{"formula": "Cs2CoCl4", "sg": "Pnma", "expt.": "ordered moment 1.7 μB (orthorhombic Pnma, single crystal, for Co, 0.08 K, single-crystal neutron diffraction)", "xc": "HSE06 hybrid DFT", "largest absolute integrated magnetization in any Co atomic sphere [μ_B]": 2.58}
{"formula": "CePt5", "sg": "P6/mmm", "expt.": "band gap 0 eV (a metal, no gap)", "xc": "r2SCAN meta-GGA", "theoretical E_g [eV]": 0.0}
{"formula": "C", "sg": "Fd-3m", "case": "point defect Mg_i, in the growth that favours it most", "xc": "r2SCAN with HSE06 band edges", "remark": "further charges may be stable", "defect formation energy of the +2 charge state for E_F at the valence band edge [eV]": 12.74, "defect formation energy of the +1 charge state for E_F at the valence band edge [eV]": 15.01, "defect formation energy of the 0 charge state for E_F at the valence band edge [eV]": 18.11}
{"formula": "Y2MgInC", "sg": "P4/mmm", "xc": "r2SCAN meta-GGA", "ρ × λ (worst axis) [×10⁻¹⁶ Ω m²]": 19.1}